Formula, Symmetry, Case, Method, Remark, Result, measured
AcAgOSe, P4/nmm, -, TM, -, V/N 20.6 A^3/atom, -
Ca2MnPt7P3, "I-4m2, no. 119", -, r2SCAN, -, maximum ρλ over the transport axes 115 ×10⁻¹⁶ Ω m²; transport spin polarization 27 %, -
La3Cu3Sb4, "I-43d, no. 220", "Te substitutional on Sb (TeSb), in the growth limit that most favours this defect", r2SCAN with HSE06 band edges, -, defect formation enthalpy with the Fermi energy at midgap 0.53 eV, -
MgBi4O8, "P-1, no. 2", -, SCAN0, -, theoretical minimum direct energy gap 2.725 eV, -
LiAg2IBr6, "P1, no. 1", -, r2SCAN with spin–orbit coupling, -, SOC-corrected r2SCAN band gap 0.78 eV, -
Y2CrAlC, "P4/mmm, no. 123", -, r2SCAN, -, aluminum electric field gradient (Vzz) -0.69 ×10²¹ V/m²; aluminum electric field gradient (EFG) asymmetry parameter 0.00; magnitude of the Al quadrupole coupling constant 2.45 MHz; highest ν_NQR(Al) 0.734 MHz; carbon electric field gradient (Vzz) -2.77 ×10²¹ V/m²; carbon electric field gradient (EFG) asymmetry parameter 0.00, -
PbS, P63mc, at 300 K, r2SCAN+rVV10, -, lattice heat conductivity 1.7 W/m·K; lattice thermal conductivity κl in the absence of isotopic disorder 1.7 W/m·K; lattice thermal conductivity κL for 100 nm grains 1.4 W/m·K; lattice thermal diffusivity αL 1.1 mm²/s; volumetric heat capacity at constant volume 1.49 MJ/(m³ K); heat-capacity-weighted anharmonic linewidth (% of frequency) 7.4, "PbS (Fm-3m): thermal conductivity = 3 W/(m K) (300 K, less the electrons' part, quoted experimental lattice conductivity)"
Al0.5625In0.4375P/GaP0.25As0.75 heterojunction (substrate: GaAs(001)), -, -, HSE06 with spin–orbit coupling, -, barrier height for holes going from Al0.5625In0.4375P to GaP0.25As0.75 -0.733 eV; theoretical energy gap of Al0.5625In0.4375P 2.177 eV; theoretical energy gap of GaP0.25As0.75 1.506 eV, -
Pd3S8, "R-3, no. 148", "P substitutional on S (PS) (4-fold site), on 1 of 24 sublattice sites", PBEsol, -, substitution energy E_sub -0.40 eV, -
CuNiO2, C2/m, -, r2SCAN+U, -, D_calc 6.67 g cm⁻³; decomposition energy (negative if stable) 15 meV/atom, -
Mn2NiSi, "F-43m, no. 216", -, r2SCAN, -, density of states at the Fermi energy 0.61 per eV per atom, -
Ra2Po3, "P-1, no. 2", -, r2SCAN+rVV10 shifted to the HSE06 gap, -, RI at 589 nm (vibration direction 53° from b) 2.73; 589 nm refractive index for polarization 29° off the c-axis 2.73; RI at 589 nm (vibration direction 50° from b) 2.74, -
Al3NAs2, "I-4m2, no. 119", -, PBEsol, -, "lowest zone-centre optic mode frequency (negative when imaginary) 78.83 1/cm; isotropic average of the lattice thermal conductivity tensor at 300 K 17.28 W/m·K; lattice thermal conductivity κ⊥ (normal to c) at 300 K 20.47 W/m·K; κl,avg (300 K, no isotope scattering) 17.28 W/m·K", -
Y3PtAu2In3, "P-62m, no. 189", -, r2SCAN, -, unscreened intraband plasma energy 3.76 eV; minimum Drude plasma frequency over polarization directions 2.60 eV; energy of the lowest plasmon mode 12.94 eV; solar energy absorption of an opaque layer 46 %; visible light transmittance of a 10 nm film 25 %; hyperbolic spectral bandwidth Δ(ħω) 0.19 eV, -
BaZnBe2F8, C2/m, -, r2SCAN with spin–orbit coupling, -, valence-band spin splitting 0.00 meV; spin-splitting parameter α of the valence band 0.00 eV Å; conduction-band spin splitting 0.00 meV; conduction band spin splitting parameter αc 0.00 eV Å, -
Mg3HfTi2N6, "C2/m, no. 12", -, r2SCAN, -, lowest zone-centre optic mode frequency (negative when imaginary) 30.31 1/cm, -
(10-11)-oriented Th7Ir3 surface, "P63mc, no. 186", Ir termination above 2 Th (out of 3 Th) and 2 Th, r2SCAN, -, work function 3.12 eV, -
Ba2LaSnS5, "Cmc21, no. 36", conduction electrons, r2SCAN with spin–orbit coupling, "The undoped crystal's own electrons and holes change the coefficient by 10 μV/K or more up to 10²¹ per cm³ at 300 K, up to 10²¹ at 600 K and up to 10²¹ at 900 K, and the second set's often at heavier doping and lower temperature too. Those values, of which some even have their sign reversed, hang on the overlap, and on giving electrons and holes the same relaxation time. r2SCAN can close a real gap. HSE06 gives these bands no gap", thermopower at 300 K for a doping level of 1e+18 cm⁻³ 2 μV K⁻¹; thermopower at 300 K for a doping level of 1e+19 cm⁻³ 2 μV K⁻¹; thermopower at 300 K for a doping level of 1e+20 cm⁻³ 3 μV K⁻¹; thermopower at 300 K for a doping level of 1e+21 cm⁻³ 6 μV K⁻¹, -
TlCoCrCl6, C2, -, r2SCAN+U+rVV10, -, n-type DOS effective mass 2.8 m₀; CB effective density of states at 300 K 1.2e+20 per cm³; energy difference from the first conduction band to the next with the same spin 0.09 eV; energy of the opposite-spin conduction band minimum above the CBM 1.28 eV; mh 0.98 m₀; hole density-of-states effective mass 1.0 m₀, -
RhGaS, "Pmn21, no. 31", "ε_[010] = -1%, uniaxial", HSE06, -, lowest zone-centre optic mode frequency (negative when imaginary) 86.98 1/cm, -
Ga2V3O8, "C2/c, no. 15", -, r2SCAN+U, -, hole effective density of states (Nv) at 300 K 8.6e+19 per cm³; spacing between the uppermost valence band and the next one of like spin 0.23 eV; energy spacing ΔE between the α- and β-spin valence-band tops 0.09 eV, -
BaAg2ZnF8, "P-1, no. 2", at a temperature of 300 K, r2SCAN, -, "median group velocity of heat-carrying phonons along the direction of lowest thermal conductivity 1.1 km/s; median τph (heat carriers, lowest-κ direction) 7.0 ps", -
La2MgGeO6, "R-3, no. 148", -, r2SCAN, -, D_calc 6.66 g cm⁻³; decomposition energy (negative if stable) -26 meV/atom; crystal binding energy relative to isolated atoms 6.15 eV per atom, -
Co7Sn8, "P2/m, no. 10", -, r2SCAN, -, density of states at the Fermi energy 0.37 per eV per atom, -
spinel CdAl2O4, Fd-3m, +1.5% shear strain between [110] and [001], r2SCAN, -, lowest zone-centre optic mode frequency (negative when imaginary) 140.7 1/cm; mean high-frequency relative permittivity 3.442; n∞ (orientational average) 1.855, -
C24H16F4N2O4, "P-1, no. 2", -, HSE06, -, theoretical direct band gap 4.09 eV; theoretical energy gap including spin-orbit interaction 4.06 eV, -
ZnGa2S4, P-3m1, at 2 GPa, r2SCAN+D3(BJ), -, me* 0.25 m₀, -
AgInSnSe4, "I-4, no. 82", -, r2SCAN+rVV10, -, nearest-neighbour Sn–Se distance 2.55 angstrom; nearest-neighbour In–Se distance 2.61 angstrom; nearest-neighbour Ag–Se distance 2.65 angstrom, -
BaSi7P10, "P1, no. 1", "Se substitutional on P (SeP) (site 3 of 10), on 1 of 20 sublattice sites", SOGGA, -, theoretical widest gap in the density of states around EF 0.553 eV; theoretical HOMO-LUMO gap 0.000 eV, -
BaAgInF6, "P312, no. 149", -, r2SCAN, -, electron effective mass in the ab plane 0.57 m₀; conduction-band effective mass along c 0.66 m₀, -
amorphous 56.8SiO2–29.5ZnO–13.6Al2O3 (mol%), -, -, r2SCAN with HSE06's shift, a learned potential made the glass, theoretical Tauc gap 4.662 eV; n (λ = 633 nm) 1.622, -
CuIn3P2S2, "P-4m2, no. 115", conduction electrons, r2SCAN with spin–orbit coupling, "The undoped crystal's own electrons and holes change the coefficient by 10 μV/K or more up to 10¹⁸ per cm³ at 600 K and up to 10¹⁹ at 900 K, and the second set's often at heavier doping and lower temperature too. Those values hang on the gap, and on giving electrons and holes the same relaxation time. r2SCAN usually makes a gap too narrow. HSE06 gives these bands a gap of 1.02 eV", maximum PF/τ at 900 K with a Seebeck coefficient of at least 100 μV/K in magnitude 5.7 ×10¹⁰ W/(m K² s), -